{"formula": "B1 neptunium arsenide", "xc": "DFT-r2SCAN", "volume [Å³/atom]": 26, "expt.": "volume 24.67 Å³/atom (diffraction)"}